Calculated properties

* ZrNbTa2SiGe in Imm2: r2SCAN meta-GGA ρ 10.14 g cm⁻³, mean nearest-neighbour (NN) spacing 2.706 Å, unit-cell edge length a 5.360 Å, lattice parameter b 5.362 Å, unit-cell parameter c 14.73 Å, mean bond length at the Ge site for 9-fold coordination 2.754 Å
* Ni3Ta2Ge in P63/mmc, hexagonal: r2SCAN meta-GGA closest Ni–Ni contact distance 2.38 Å, shortest Ni–Ge distance 2.41 Å, shortest Ta–Ni distance 2.78 Å
* PtNiHfSc in F-43m, cubic: r2SCAN meta-GGA electron occupation of the 5d subshell per platinum atom 8.9, platinum 5d band centre (filled states only, Fermi level at zero) -4.46 eV
* glassy Sn0.72Ga0.28O1.86: r2SCAN+rVV10 (remark: a learned potential made the glass; this method failed its lab check; its conductivities tend to be low) AF thermal conductivity at 100 K 0.448 W/m·K, AF thermal conductivity at 150 K 0.603 W/m·K, AF thermal conductivity at 200 K 0.711 W/m·K, AF thermal conductivity at 250 K 0.787 W/m·K, AF thermal conductivity at 400 K 0.906 W/m·K, AF thermal conductivity at 500 K 0.942 W/m·K
* CoCaSrF7 in Pnma, orthorhombic: r2SCAN+U average Bader charge of Sr 1.75 e, average Bader charge of Ca 1.70 e, average Bader charge of Co 2.01 e, average Bader charge of F -0.78 e
* NaNCO in R3m, rhombohedral: HSE06 hybrid DFT calculated energy band gap 5.9 eV
* 2H-carborundum, at 600 K: r2SCAN meta-GGA lattice thermal conductivity along the a axis 180 W/m·K, κ_lat (b axis) 180 W/m·K, phonon thermal conductivity parallel to c 150 W/m·K
* CaLaBiTe in R3m: HSE06 + SOC undoped electrical conductivity over relaxation time at 300 K 0.10 ×10¹⁸ per Ω m s, undoped electrical conductivity over relaxation time at 600 K 1.1 ×10¹⁸ per Ω m s, undoped electrical conductivity over relaxation time at 900 K 3.2 ×10¹⁸ per Ω m s
* Ca6Au3Zn in P21/m: r2SCAN meta-GGA resistivity–mean free path product along the worst axis 41.4 ×10⁻¹⁶ Ω m²
* FeAuO4 in I41md, at 600 K: r2SCAN+U κL ∥ a (within one 100 nm grain) 4.9 W/m·K, b-axis lattice thermal conductivity of a single 100 nm grain 4.9 W/m·K, lattice contribution to the thermal conductivity along c within one grain of size 100 nm 5.1 W/m·K
* SiSSe in Ima2, orthorhombic, +1% biaxial strain in the (010) plane: HSE06+BSE exciton binding energy (lowest direct state) 1.090 eV, BSE refractive index at 589 nm 2.244
* CaRa4S5 in R-3m, rhombohedral: r2SCAN+rVV10 shifted to the HSE06 gap RI at 589 nm (polarization ⊥ c) 2.19, RI at 589 nm (along c) 2.21
* Pt12VY3 in P4/mmm, tetragonal: r2SCAN meta-GGA calculated energy band gap 0.0 eV
* RbAgSe in P63/mmc: r2SCAN+rVV10 formation energy from the elements -0.8 eV atom⁻¹
* MnZnLa2O6 in P21/c, monoclinic: r2SCAN+U shifted to the HSE06 gap n∞ 2.30, ε∞ 5.28, refractive index at 589 nm 2.39, static electronic birefringence 0.029, birefringence (λ = 589 nm) 0.033, Abbe number Vd 17
* Ga3AgFr2F12 in R-3m, rhombohedral: r2SCAN meta-GGA formation energy from the elements -2.8 eV atom⁻¹
* GaLuB2O6 in R-3, rhombohedral: r2SCAN meta-GGA average volume per atom 10 Å³ per atom
* amorphous Ge12Sb11Ga5Te72: r2SCAN+rVV10 (remark: a learned potential made the glass) mass density 5.612 g cm⁻³, Young's modulus of elasticity 22.100 GPa, mean coordination 2.630, average nearest-neighbor bond length 2.770 Å, ΔE_form 0.008 eV atom⁻¹
* La2AgAlS5 in Cmc21: r2SCAN meta-GGA (remark: signs depend on the cell's orientation) ionic part of the EO coefficient r23 0.55 pm/V, ionic part of the EO coefficient r42 0.46 pm/V, ionic part of the EO coefficient r33 0.76 pm/V, ionic part of the EO coefficient r13 0.53 pm/V, ionic part of the EO coefficient r51 0.15 pm/V
* cobalt monosilicide in Pnma, orthorhombic, +0.5% uniaxial strain along [010]: DFT (PBEsol) (remark: without LO-TO splitting) maximum zone-center phonon frequency (no LO-TO splitting) 464 cm^-1 [observed: unstrained CoSi (B20 cubic, P213): highest zone-centre phonon = 423.4 cm⁻¹ (single crystal, 40 K, inelastic neutron scattering)]
* ZrP2S6 in Fdd2: r2SCAN meta-GGA (remark: signs depend on the cell's orientation) d32 (SHG) -19.5 pm/V, d33 (SHG) 16.1 pm/V, d31 (SHG) -1.22 pm/V
* Fm-3m ZrN(100) on F-43m BAs(110): r2SCAN+rVV10 with HSE06 band edges (remark: this method failed a lab check: a barrier's change between two metals on one substrate) barrier height ΦBn 1.60 eV, barrier height ΦBp 0.150 eV
* GaYTeO6 in P-31c, trigonal: r2SCAN meta-GGA formation energy from the elements -2.2 eV atom⁻¹
* Nb2SrO4 in Pbcm, orthorhombic: r2SCAN meta-GGA Sr-projected mean phonon frequency 150 cm^-1, Nb-projected mean phonon frequency 284 cm^-1, O-projected mean phonon frequency 460 cm^-1